At the GW (G0W0@PBE) level, Sc₂GaAlAs₄ [Amm2] shows a theoretical band gap of 1.4 eV.

At the r²SCAN level, Sr₂Mg₁₅Ag₂ [R3̄m] shows a theoretical band gap of 0.0 eV.

According to HSE, Na₂Sc₂NpS₆ [C2/m] has a theoretical band gap of 2.9 eV.

According to GGA-PBEsol, Sr₃Ag₂Zn₂Sb₄ [P3̄m1] (+2.25% shear strain between [1-100] and [0001]) has a theoretical band gap of 0.0 eV.

At the r²SCAN level, Pd2HfGa [Pmmn] shows a theoretical band gap of 0.0 eV.

At the HSE level, Pd₅CdSb [P4/mmm] shows a theoretical band gap of 0.0 eV.

According to HSE, Ba₃Ir₂O₉ [R3̄c] has a theoretical band gap of 2.4 eV.

At the r²SCAN level, VMnNi₂ [P4/mmm] shows a theoretical band gap of 0.0 eV.

According to HSE, K3Fe2(PO4)3 [C2/c] has a theoretical band gap of 3.8 eV.

At the HSE level, CeHfF₇ [P2₁] shows a theoretical band gap of 4.8 eV.

At the r²SCAN level, CrTaO₄ [I4₁md] shows a theoretical band gap of 2.0 eV. Experiment gives CrTaO4 (alloy, P42/mnm) a band gap of 2.82 eV (UV-vis diffuse reflectance).

According to DD-r2SCANH with spin-orbit coupling, YAlF6 [Fm-3m] has a theoretical band gap of 13.7 eV.

At the HSE level, K₄FeTe₃ [P2₁/m] shows a theoretical band gap of 2.9 eV.

At the r2SCAN+U level, LiVMoF₆ [P3̄1c] shows a theoretical band gap of 2.7 eV.

At the evGW0@PBEsol level, Sc₂Ti₂O₇ [C2/m] (on the lattice of Sc2Si2O7) shows a theoretical band gap of 6.2 eV.

According to HSE, TlSrF₅ [C2/c] has a theoretical band gap of 4.9 eV.

According to r2SCAN+rVV10, HgBe₂In₂Cl₆ [P1̄] has a theoretical band gap of 1.9 eV.

According to HSE, C₈H₁₀Br₂ [C2/c] has a theoretical band gap of 5.1 eV.

At the TASK level, K₃Ta₂AsS₁₁ [Cc] (on the r2SCAN structure) shows a theoretical band gap of 2.5 eV. Experimentally, it has an optical gap of 2.21 eV (powder, electronic absorption spectroscopy).

At the HSE level, AgScS₂ [R3̄m] shows a theoretical band gap of 2.5 eV.

According to TM, BaSe3 [Cmcm] has a theoretical band gap of 0.2 eV. Experimentally, BaSe3 (P-421m) has a band gap of 1.6 eV (powder, optical absorption edge).

According to r²SCAN, Cr₃PtN [P4̄m2] has a theoretical band gap of 0.0 eV.

According to GGA-PBEsol, NiGe₃ [Im3̄] has a theoretical band gap of 0.0 eV.

At the WC level, Ba2HgO2Br2 [C2/m] shows a theoretical band gap of 3.4 eV.

At the PBEsol+D3(BJ) level, In₃GaN₄ [I4̄2m] (+1% biaxial strain in the (001) plane) shows a theoretical band gap of 0.0 eV.

At the r²SCAN level, Ca₂Ir₃ZnSi₄ [P4̄m2] shows a theoretical band gap of 0.0 eV.

According to DD-r2SCANH with spin-orbit coupling, PbTiTeO₆ [P312] has a theoretical band gap of 3.5 eV.

According to HLE17, AgSnGaF₆ [P3] (+1.5% biaxial strain in the (0001) plane) has a theoretical band gap of 4.9 eV.

At the r²SCAN level, Re3Pd [P63/mmc] shows a theoretical band gap of 0.0 eV.

According to G0W0@r2SCAN, plus r2SCAN's shift by spin-orbit coupling, Cs₂SnI₆ double perovskite (on the r2SCAN+rVV10 structure) has a theoretical band gap of 1.5 eV.

At the r2SCAN+U+rVV10 level, Ge2Te3 [P-31m] shows a theoretical band gap of 0.0 eV.

According to evGW@r2SCAN, GeSi₃ [Cmcm] (-1.5% biaxial strain in the (001) plane) has a theoretical band gap of 0.9 eV.